First-principles data

With DFT-r2SCAN, we obtain for AgCaPtSr (#216) a mean Bader basin volume V_Bader of Sr of 18.3 Å3, a mean Bader basin volume V_Bader of Ca of 14.5 Å3, a mean Bader basin volume V_Bader of Pt of 36.0 Å3 and a mean Bader basin volume V_Bader of Ag of 29.6 Å3.

Calculations on Ba3Mo2O9 (#167) with DFT-r2SCAN yield a clamped-ion dielectric permittivity ε(∞) of 4.13, an ionic dielectric constant ε_ion of 13.5, a refr. index of 2.03, a birefringence magnitude of 0.015, an optical reflectivity at photon energies below E_g of 0.116 and an electronic polarizability of 25.2 Å³ per formula unit.

With DFT-PBEsol, we obtain for Bi2N2OSTh4 (#21) an atomic volume of 22.7 A^3/atom.

With DFT-r2SCAN, we obtain for Gd2O3 (gadolinium oxide) (#2) an atomic volume of 14.4 A^3/atom. As measured, Gd2O3 (Ia-3) has a volume of 15.80 Å³/atom (293 K, diffraction).

Calculations on Sr24Nb15TeO64 (R3m) with DFT-r2SCAN yield an atomic volume of 15.7 A^3/atom.

With DFT-r2SCAN, we obtain for Hf3RuZn2 (P4/mmm) a density of states at the Fermi energy including spin-orbit interaction of 0.20 per eV per atom and a cohesive energy with SOC of 4.95 eV atom⁻¹.

With HSE06+SOC, we obtain for electrons in chalcopyrite AgGaSe2 (I-42d) a thermopower at 600 K for a doping level of 1e+18 cm⁻³ of -319 μV K⁻¹, a thermopower at 600 K for a doping level of 1e+19 cm⁻³ of -143 μV K⁻¹ and a thermopower at 600 K for a doping level of 1e+20 cm⁻³ of -44 μV K⁻¹.

Calculations on Na7O6Pa (#146) with DFT-r2SCAN yield a calculated band-gap energy of 3.39 eV.

Calculations on Sc6FeCu5 (Immm) with DFT-r2SCAN yield an atomic volume of 16.8 A^3/atom.

Calculations on Cu2NiSnSe4 (CNTSe) (#1) with DFT-r2SCAN yield an average electron effective mass of 4.00 m_e.

With vdW-DF-C09, we obtain for Au2BaGa2 (#139) (uniaxially strained by +0.75% along [001]) an atomic volume of 22.9 A^3/atom.

With MACE-MPA-0 (machine-learned potential), we obtain for Ba3OS4Si (#160) (constrained to the Ba3GeS4O lattice) a lowest Γ-point phonon frequency excluding acoustic modes (imaginary reported as negative) of 38.59 cm⁻¹.

With r2SCAN+U, we obtain for Ba4Mn3O12Zr (#166) a mean onsite force constant of the barium atoms of 99 N/m, a mean onsite force constant of the manganese atoms of 455 N/m, a mean onsite force constant of the zirconium atoms of 341 N/m and a mean onsite force constant of the oxygen atoms of 184 N/m.

With DFT-HSE06, we obtain for the Li_Sr defect in H8O8PtSr2 (#14) (remark: further charges may be stable) an E(0/−) - E_VBM of 0.92 eV and an E_CBM - E(0/−) of 3.65 eV.

With r2SCAN with HSE06 band edges, we obtain for the F_Se defect in GeMg2Se4 (#62) (on the 8d position, fractional coordinates 0.17, 0.52, 0.25) a no-phonon line energy for hole trapping by the defect in charge state 0 of 1.32 eV, a relaxation energy E_rel (hole capture, initial charge 0) of 0.89 eV, a ⟨ħω⟩ (h⁺ capture, initial q = 0) of 18 meV, a lower limit on the Huang–Rhys factor for hole capture by a center of charge 0 of 50.2 and a classical nonradiative hole-trapping barrier (defect charge 0 before capture) of 0.05 eV.

Calculations on CoOF (cobalt oxyfluoride) (#4) with r2SCAN+U yield a heat of formation of -1.58 eV atom⁻¹.